{"formula": "ErMoC₂", "sg": "Pnma", "xc": "r²SCAN", "energy above hull [meV/atom]": 21, "states at Fermi level [per eV per atom]": 0.35, "unenhanced Sommerfeld coefficient [mJ/(mol K²)]": 3.28, "density [g/cm³]": 9.39}
{"formula": "calcite-type indium borate (InBO3)", "sg": "R3̄c", "xc": "first-order quasi-harmonic phonons in HSE06 (with r2SCAN's k-mesh correction)", "mean linear thermal expansion at 300 K by HSE06 [10⁻⁶/K]": 5.1, "mean linear thermal expansion from 300 to 1000 K by HSE06 [10⁻⁶/K]": 6.4, "mean Grüneisen parameter at 300 K by HSE06": 0.98, "thermal pressure coefficient at 300 K by HSE06 [MPa/K]": 2.45, "Reuss bulk modulus at 300 K by HSE06 [GPa]": 160.4, "heat capacity at constant pressure at 300 K by HSE06 [J/(mol K)]": 79.5, "experiment": "bulk modulus 158 GPa (synchrotron powder XRD in a diamond anvil cell at room temperature)"}